First-principles data

At the r²SCAN+rVV10 level, monoclinic Mg₃Y₂Lu₂Co₂ (#12) (C2/m order with 42% unlike pairs) shows a density of states within about 0.4 eV of the Fermi level of 0.820 states/eV per atom.
According to r2SCAN, a (101̄1) thin film of Ti₄Mo₃ (about 11 Å thick ({433} on the underlying cubic axes)) has a calculated band gap of 0.0 eV.
At the r²SCAN+rVV10 level, the bcc W (100)/tetragonal WSi₂ (001) interface, lattice match 2 shows a work of separation of 6.12 J/m², a shortest distance across of 2.66 Å and a contact potential of -0.358 eV.
At the r²SCAN+U level, triclinic BaNi₂TiO₆ (#2) shows a density of 5.80 g/cm³ and an energy above competing phases of 44 meV/atom.
According to r2SCAN, CoAs on 3C-SiC(001) has an interface energy of 1.41 J/m².
According to r2SCAN, trigonal Pb₃MgTa₂O₉ (#164) has a mean Bader charge (Pb) of 1.44 e, a mean Bader charge (Mg) of 1.77 e, a mean Bader charge (Ta) of 2.99 e and a mean Bader charge (O) of -1.34 e.
At the r2SCAN level, rhombohedral Sr₃CdPtO₆ (#167) shows an energy above hull of 0.0 meV/atom, a cohesive energy of 4.86 eV/atom, a density of 7.07 g/cm³ and a formation energy with spin-orbit coupling of -2.213 eV/atom.
According to r²SCAN+rVV10, orthorhombic K₂MgBeP₂ (#72) has an energy above hull of 78 meV/atom, a cohesive energy of 3.06 eV/atom and a density of 2.20 g/cm³.
According to SevenNet-l3i5 (machine-learned potential), a Hf_Sc center in rhombohedral Mg₂ScBiO₆ (#146) (1 in 7) has a substitution energy of -1.5 eV.
According to PET-MAD-S 1.6 (machine-learned potential), monoclinic ordered Ta₀.₇₅Nb₀.₂₅Pd₂ (#12) has an energy of formation of -0.4 eV per atom.
According to r²SCAN with HSE06 band edges, a N_O center in rhombohedral tricalcium tungstate (#148) (site 18f at 0.03 0.18 0.9, in the growth that favours it most) has a formation energy with Fermi level at valence band top (charge +2) of -0.69 eV, a formation energy with Fermi level at valence band top (charge +1) of 0.95 eV, a formation energy with Fermi level at valence band top (charge 0) of 2.61 eV and a formation energy with Fermi level at valence band top (charge -1) of 4.54 eV.
At the HSE06 level, UCo5Si3 (P4/mmm) (+2.25% biaxial strain in the (001) plane, other dimensions held) shows a calculated band gap of 0.0 eV.
According to r²SCAN+rVV10, non-crystalline Te-Si (19 at.% Si, balance Te) (remark: a learned potential made the glass) has a density of 4.989 g/cm³, a Young's modulus of 17.223 GPa, a mean coordination of 2.460, a mean bond length of 2.646 Å and a formation energy of 0.059 eV/atom.
At the r²SCAN+rVV10 level, Ge2SeS (P21/m) shows a calculated band gap of 0.0 eV. In experiments on Ge2SeS (alloy, Pnma), the band gap is 1.28 eV (optical absorption).
According to r2SCAN, triclinic ordered Hf₀.₅Ti₀.₅O₂ (#2) has a rms displacement at 298 K (O, a) of 0.076 Å, a rms displacement at 298 K (O, b) of 0.075 Å and a rms displacement at 298 K (O, c) of 0.076 Å.
At the PBEsol, with HSE06's band energies level, rhombohedral CdAlAsSe (#160) (carriers: electrons) shows an acoustic phonons' share of the electrons' resistance, to the nearest 5% of 5 % and an electrons' density-of-states mass on HSE06's bands of 0.13 mₑ.
According to HSE06, monoclinic In₂BiSb (#11) (+1.5% biaxial strain in the (100) plane) has a density of states within about 0.2 eV of the Fermi level of 0.219 states/eV per atom.
According to r²SCAN+rVV10, rhombohedral KCuAl₂Cl₈ (#148) has a mean electron mass of 0.45 electron masses.
According to r2SCAN, tetragonal MgTiPt₂Sb₂ (#122) has a nearest neighbours (Ti–Pt) of 2.63 Å, a nearest neighbours (Pt–Sb) of 2.68 Å and a nearest neighbours (Mg–Pt) of 2.78 Å.
According to r2SCAN, rhombohedral LuZn₃GaO₆ (#160) has an electron density of states mass of 0.30 m_e, an effective density of conduction states at 300 K of 4.2e+18 per cm³, a distance to the next conduction band of 1.46 eV, a hole mass of 2.3 m_e, a hole density of states mass of 4.0 m_e and an effective density of valence states at 300 K of 2e+20 per cm³.
According to HSE06, hexagonal germania (#190) has a net moment of 0.0 μB per atom.
At the r²SCAN with spin–orbit coupling level, holes in rhombohedral Zn₂Ga₂O₅ (#160) shows a Seebeck coefficient at 900 K (doping 1e+18 per cm³) of 816 μV/K, a Seebeck coefficient at 900 K (doping 1e+19 per cm³) of 617 μV/K, a Seebeck coefficient at 900 K (doping 1e+20 per cm³) of 419 μV/K and a Seebeck coefficient at 900 K (doping 1e+21 per cm³) of 222 μV/K.
According to r2SCAN, cubic BaAu₄Bi (#216) has a unscreened plasma energy of free electrons of 3.61 eV, a lowest plasmon of 9.70 eV, an interband onset of 0.43 eV, a plasmonic quality −ε1/ε2 at 633 nm of 0.04, a sunlight absorbed by an opaque piece of 45 % and a daylight through a 10 nm film of 25 %.
At the SOGGA11 level, trigonal Cd₉InSb₂ (#164) shows a volume of 26 Å³ per atom.